Li₈Nb₇O₂₄Ta (R3); r2SCAN; Li RMS displacement per axis at 298 K 0.121 Å; Ta RMS displacement per axis at 298 K 0.060 Å; Nb RMS displacement per axis at 298 K 0.061 Å; O RMS displacement per axis at 298 K 0.080 Å
BiTe₂ (C2/m), sheet, layer count 2; r2SCAN+D3(BJ); cleavage energy 0.4 J/m^2
Al₅S₆ (C2/m), constrained to the Sc₅S₆ lattice; r2SCAN; mean distance to the closest neighbouring atom 2.465 Å; average nearest-neighbor distance at the 6-coordinate Al site 2.573 Å
rubidium cobalt fluoride (Pm3̄m); HSEsol; volume 14 A^3/atom
zinc-blende GeSi, complex formed by interstitial H and a B-on-Ge substitution (Hᵢ–B_Ge), long-range-ordered alloy; HSE06; metastable (1-/2-) defect level above the top of the valence band 0.76 eV; metastable (1-/2-) defect level below the bottom of the conduction band 0.34 eV
CaCrF₅ (C2/c); r2SCAN+U; largest sphere-integrated spin magnetisation 2.37 μB; mean spin splitting ⟨ΔEs⟩ of the filled bands (topmost 1 eV) 0.013 eV; average spin splitting within 1 eV above the conduction band minimum 0.003 eV
antifluorite magnesium silicide, +2.4% [111] uniaxial strain; PBEsol+D3(BJ); volume 21 A^3/atom [measured: unstrained Mg2Si (Fm-3m): volume = 21.22 Å³/atom (diffraction)]
GeO₄Si (C222₁); HSE06; calculated Eg^dir 6.43 eV
RhTaZn (P6₃/mmc); r2SCAN; volume 15 A^3/atom
CGe₅Si₆ (P31m); HSE06; calculated energy band gap 0.7 eV
Br₅Cs₃Cu (I422); r2SCAN+U+rVV10; onset of opposite-spin states below the top of the valence band 0.02 eV; conduction band edge splitting ΔEc between spin channels 4.05 eV
CrMn₂Te₆Tl₃ (C2/m); r2SCAN+rVV10; magnetic moment 1.0 μ_B/atom